DFT results

compound	symmetry	theory	result	measured
Pr$_2$Ru$_2$O$_7$ pyrochlore	-	r2SCAN meta-GGA	elastic stiffness constant C$_{11}$ 299 GPa; elastic stiffness constant C$_{12}$ 147 GPa; elastic stiffness constant C$_{44}$ 87.7 GPa	-
MnIrO4	Pnc2	HSE06 hybrid DFT	calculated band gap 0.19 eV	-
MnTa$_3$Se$_8$	#44	r2SCAN+rVV10	magnetization M 0.11 μB/atom	-
SbO(PO4)	C2/c	r2SCAN meta-GGA	cell volume per atom 12.5 A^3/atom	volume 12.35 Å³/atom (diffraction)